Calculated properties

When MoTiZrO6 in Pc is calculated with DFT-HSE06, the computed minimum direct energy gap is 1.34 eV.

We ran DFT-r2SCAN on AlAu3Ca4 in Pmm2 and found that its stiffness coefficient c11 is 52.2 GPa, its stiffness coefficient c12 is 40.4 GPa, its stiffness coefficient c13 is 33.5 GPa, its stiffness coefficient c22 is 72.5 GPa, its stiffness coefficient c23 is 42.0 GPa and its stiffness coefficient c33 is 73.1 GPa.

We ran r²SCAN+U on AgNiAlF6 in P-31c and found that its volume is 13.0 Å^3/atom.

We ran r²SCAN+U and HSE06 on Mn2TiO6 in P-31m and found that its frequency of the strongest IR mode is 488 1/cm, its intensity of the strongest infrared line is 6260 km/mol, its total IR intensity is 17068 km/mol and its wavenumber of the highest-lying longitudinal polar phonon is 797 1/cm.

We ran DFT-r2SCAN on RuAg3F8 in C222 and found that its logarithmic derivative of the magnetic moment with respect to volume is 0.44 and its bulk modulus (K) is 14.9 GPa.

When Na3La2CeTe6 in C2/m is calculated with r²SCAN+rVV10, the maximum spin moment within an atomic sphere is 1.04 μ_B.

When PuCu3Rb2F12 in P-1 is calculated with r²SCAN+U, the mean Bader atomic volume of rubidium is 29.6 Å3, the mean Bader atomic volume of copper is 9.0 Å3, the mean Bader atomic volume of plutonium is 16.6 Å3 and the mean Bader atomic volume of fluorine is 15.7 Å3.

We ran PET-OMAD-S (machine-learned potential) on GeSi5 in Imm2 (at 6 GPa) and found that its lattice thermal conductivity (κ_xx + κ_yy + κ_zz)/3 at 300 K is 41.76 W m-1 K-1 and its mean κ_lat of the monoisotopic crystal at T = 300 K is 44.85 W m-1 K-1.

We ran AM05 on W2MnPtNi2 in P4mm (+1.6% biaxial strain in the (100) plane) and found that its magnetization M is 0.00 μB/atom.

When Ca5Ta4O15 in P-3c1 is calculated with DFT-r2SCAN, the ε_inf is 4.27, the lattice contribution to the static dielectric constant is 29.6, the refractive index (RI) is 2.07, the optical anisotropy Δn is 0.115, the electronic zero-frequency reflectivity R(0) is 0.121 and the electronic part of the polarisability (α_el) is 37.1 Å³ per formula unit.

We ran DFT-r2SCAN on Ti2CAs in P63/mmc and found that its mean Bader atomic volume of titanium is 9.0 Å3, its mean Bader atomic volume of carbon is 13.8 Å3 and its mean Bader atomic volume of arsenic is 21.2 Å3.

We ran DFT-r2SCAN on Pt14NiSb in Cmmm and found that its magnetization M is 0.00 μB/atom.

We ran r²SCAN+rVV10 with HSE06 band edges on Co(0001)/molybdite-type MoO3(100) and found that its Φ_Bn is 0.37 eV.

When alpha-Al2Ca3N4 is calculated with DFT-r2SCAN, the pressure coefficient of the band gap dE_g/dP is 57.0 meV/GPa, the computed volume deformation potential of the band gap a_V is -6.38 eV, the computed volume deformation potential of the minimum direct band gap is -5.71 eV and the bulk modulus (K) is 112 GPa.

We ran DD-RSH-CAM on a V(O) center in SnB2O3F2 in P31m (remark: further charges may be stable) and found that its trap level E_t − E_v (+2/0) is 3.81 eV, its trap depth E_c − E_t (+2/0) is 3.36 eV, its trap level E_t − E_v (0/−2) is 5.48 eV and its trap depth E_c − E_t (0/−2) is 1.70 eV.

When Bi4Tl3Na9 in Pm-3m is calculated with r²SCAN+rVV10, the volume is 27.3 Å^3/atom.

We ran DFT-r2SCAN on AuAgLa2 in Pm and found that its average Bader charge of La is 1.40 e, its average Bader charge of Ag is -1.21 e and its average Bader charge of Au is -1.60 e.

We ran r²SCAN+rVV10 on Ba5P4 in Pnma and found that its bulk modulus is 37 GPa.

When CrSb2F in I4/mmm is calculated with DFT-r2SCAN, the Sb NQCC (absolute value) is 87.3 MHz, the highest-frequency Sb NQR line is 26.2 MHz, the EFG V_zz (F) is 1.37 ×10²¹ V/m² and the asymmetry parameter η of the F EFG tensor is 0.00.

When PrZnSbO in P4/nmm is calculated with DFT-r2SCAN, the ρ is 6.75 g/cm³ and the energy above the convex hull of competing phases is -56 meV atom⁻¹.

We ran r²SCAN with HSE06 band edges on a TaSi2/Si(001) Schottky junction, with segregated Al (remark: this method failed its lab check) and found that its Φ_Bn is 0.65 eV and its Φ_Bp is 0.47 eV.

When Al3SmPb2O8 in Pn-3m is calculated with DFT-r2SCAN (remark: 4f levels left out), the energy above the convex hull is 18 meV atom⁻¹, the ρ is 5.98 g/cm³ and the formation energy with SOC is -2.776 eV per atom.

When Mg2TeO5 in Cmcm is calculated with DFT-HSE06, the magnetization M is 0.00 μB/atom.

When hexagonal rhenium diboride is calculated with RPBE, the elastic tensor component C33 is 993 GPa, the elastic tensor component C44 is 255 GPa and the elastic tensor component C66 is 234 GPa. Experimentally, ReB2 (P63/mmc) has a C33 of 1023 GPa (hexagonal ReB2 type, 295 K, resonant ultrasound spectroscopy), a C44 of 269 GPa (hexagonal ReB2 type, 295 K, resonant ultrasound spectroscopy) and a C66 of 241 GPa (hexagonal ReB2 type, 295 K, resonant ultrasound spectroscopy).